Simulation summary

| crystal | space group | functional | result | observed |
|---|---|---|---|---|
| K3In3Bi2 | Cmcm | DFT (r2SCAN) | rigidity modulus 6 GPa; Young's modulus (Y) 16 GPa | - |
| GaPO4 | Cc | hybrid DFT (HSE06) | calculated Eg 6.57 eV | GaPO4 (P3121): band gap 7.1 eV |